First-principles data

* TiCoGe2 (P4/nmm), (100) surface, 7.4 Å film: HSE06 calculated band gap 0.00 eV
* foordite SnNb2O6: r²SCAN calculated band gap 1.93 eV; vs experimental value: optical gap = 2.3 eV (powder, diffuse reflectance)
* beta-Al2TiO5 (Cmcm), -2.4% biaxial strain in the (001) plane: revTPSS calculated band gap 3.24 eV
* ScGaAl2N4 (Cm): GW (G0W0 from HSE06) calculated band gap 5.01 eV
* tetragonal Cu3 Sc1 Y2(110) (P4/mmm), 9.5 Å thick: PBEsol calculated band gap 0.00 eV
* rhombohedral Cr1 Cu1 S2 (R3m): r²SCAN calculated band gap 0.85 eV; vs experimental value: Cr1 Cu1 S2 (R3m): band gap = 0.83 eV (nanostructure, UV-vis-NIR absorption)
* monoclinic S1 Se1 Sn1 (C2/c), nanosheet, 2-layer-thick film: LDA calculated band gap 0.99 eV; vs experimental value: S1 Se1 Sn1 (alloy, P-3m1): band gap = 1.59 eV (nanostructure, diffuse reflectance)
* Ca4O3(OH)2 (P-3m1): HSE06 calculated band gap 5.79 eV
* hexagonal N1 W2 (P6_3/mmc), +3% biaxial strain parallel to (10-10): HSE06 calculated band gap 0.00 eV
* rhombohedral Bi1 Li1 S2 (R-3m): HSE06 calculated band gap 2.02 eV
* triclinic C8H8I2NO2Rh (P-1): r²SCAN+rVV10 calculated band gap 2.45 eV
* Ag3NOF10 (P1): r²SCAN+rVV10 calculated band gap 0.93 eV